Simulation summary

Q: What does DFT-r2SCAN give for Ta3Zn3N (Fd-3m)?
A: The cell volume per atom is 13.8 Å3/atom.

Q: What does r2SCAN+rVV10 give for Cs2ZrI4Br2 (C2/m)?
A: The cell volume per atom is 40.4 Å3/atom.

Task: estimate the DFT-HSE06 result for rock-salt tantalum carbide (Fm-3m) (+4.5% uniaxial strain along [110]).
Answer: cell volume per atom 11.3 Å3/atom
In experiments on unstrained TaC (Fm-3m), the volume is 11.04 Å³/atom (diffraction).

Task: estimate the r2SCAN+U+rVV10 result for SnMo2O6 (Pbcn).
Answer: cell volume per atom 11.6 Å3/atom